DFT results

[r2SCAN] LaPt3B (P4mm): ΔH_f = -1.0 eV atom⁻¹
[PBEsol] Cu6InSn (P-6m2): ΔH_f = 0.0 eV atom⁻¹
[r2SCAN] Zr2FePt3Si4 (No. 115): ΔH_f = -0.9 eV atom⁻¹
[PET-OMAD-S (machine-learned potential)] Zr3In2S6 (No. 12): ΔH_f = -1.3 eV atom⁻¹
[HSE06] MgZrRuRh (No. 111) (remark: doubtful: it includes the strain energy of another functional's geometry): ΔH_f = -0.7 eV atom⁻¹
[r²SCAN+U] NiSn(BO3)2 (R-3): ΔH_f = -2.2 eV atom⁻¹
[r2SCAN] SmOF (No. 62): ΔH_f = -4.1 eV atom⁻¹
[HSE06] Hf2Sn (No. 139) (remark: doubtful: it includes the strain energy of another functional's geometry): ΔH_f = -0.4 eV atom⁻¹
[optB88-vdW] rock-salt RbH (No. 225): ΔH_f = -0.3 eV atom⁻¹ [measured: formation enthalpy = -52.3 kJ/mol (powder, tabulated standard enthalpy of formation)]
[r2SCAN] chalcopyrite MgSiP2: ΔH_f = -0.5 eV atom⁻¹
[r2SCAN] LiMn2Pd3 (No. 12): ΔH_f = -0.5 eV atom⁻¹
[r2SCAN] LaTiTaO6 (No. 5): ΔH_f = -3.5 eV atom⁻¹
[r²SCAN, corrected for spin-orbit coupling] Rb3Sb2Br9 (No. 164): ΔH_f = -1.3 eV atom⁻¹
[r2SCAN] KTl (Cmce): ΔH_f = -0.2 eV atom⁻¹ [measured: formation enthalpy = -13.5 kcal/mol, or -0.293 eV/atom (298 K)]
[RPA@r²SCAN] LiNa2AgO2 (I4/mmm) (remark: doubtful: it includes the strain energy of another functional's geometry): ΔH_f = -1.2 eV atom⁻¹
[LDA] TiN2 (Pnnm) (remark: doubtful: it includes the strain energy of another functional's geometry): ΔH_f = -1.3 eV atom⁻¹